Calculated properties

With r2SCAN0, we obtain for rhombohedral Na3Sn2ClF6 in #167 (using the r²SCAN-relaxed structure) a calculated energy band gap of 5.20 eV. When it is measured, the band gap is 3.88 eV (UV-vis-NIR diffuse reflectance).